Simulation summary

[r2SCAN0] cubic Na2WO4: volume = 13.2 Å³/atom [lab value: volume 13.59 Å³/atom (298 K, diffraction)]
[r2SCAN+rVV10] Ti3VNiZn intermetallic (space group Imm2): volume = 14.5 Å³/atom